{"compound": "TiFeSb", "space_group": "#131", "method": "r2SCAN meta-GGA", "calculated electronic band gap [eV]": 0.00}
{"compound": "TiSn3S6Te2", "space_group": "P3m1", "system": "-1.5% uniaxial strain along [11-20]", "method": "mTASK", "calculated electronic band gap [eV]": 0.00}
{"compound": "LiAgF4", "space_group": "#12", "method": "HSE06 hybrid DFT", "calculated electronic band gap [eV]": 2.91}
{"compound": "HgCl2", "space_group": "#62", "measured": "band gap 4.4 eV", "method": "evGW0@r²SCAN", "calculated electronic band gap [eV]": 5.78}
{"compound": "C24H16F4I2N2", "space_group": "#2", "method": "r²SCAN+rVV10", "calculated electronic band gap [eV]": 3.55}
{"compound": "C16 Zr2Ni", "space_group": "I4/mcm", "system": "+2.25% uniaxial strain along [110]", "measured": "unstrained Zr2Ni (I4/mcm): band gap 0 eV (a metal, no gap)", "method": "r2SCAN meta-GGA", "calculated electronic band gap [eV]": 0.00}
{"compound": "Au3InSn", "space_group": "P21/m", "method": "r2SCAN meta-GGA", "calculated electronic band gap [eV]": 0.00}
{"compound": "ZnCd4S4Se", "space_group": "#1", "method": "DFT-LDA", "calculated electronic band gap [eV]": 0.84}
{"compound": "GaF3", "space_group": "R-3c", "system": "on the r2SCAN structure", "measured": "band gap 9.8 eV", "method": "HISS", "calculated electronic band gap [eV]": 9.11}
{"compound": "Rh3IrZn2", "space_group": "P4/mmm", "method": "HSE06 hybrid DFT", "calculated electronic band gap [eV]": 0.00}
{"compound": "HfZr2TiO8", "space_group": "Cmm2", "method": "DFT (PBEsol)", "calculated electronic band gap [eV]": 2.63}
{"compound": "Nb13Pt3", "space_group": "Amm2", "method": "r2SCAN meta-GGA", "calculated electronic band gap [eV]": 0.00}
{"compound": "HgP2", "space_group": "#194", "method": "HSE06 hybrid DFT", "calculated electronic band gap [eV]": 0.49}
{"compound": "HfZr3Ta2Nb2Ge4", "space_group": "#5", "method": "HSE06 hybrid DFT", "calculated electronic band gap [eV]": 0.00}
{"compound": "LiCrTe2", "space_group": "#164", "system": "spins up-up-down", "method": "PBE0", "calculated electronic band gap [eV]": 1.14}
{"compound": "Mn3Fe3Co2", "space_group": "#11", "system": "2 + 2 superlattice", "method": "HSE12", "calculated electronic band gap [eV]": 0.00}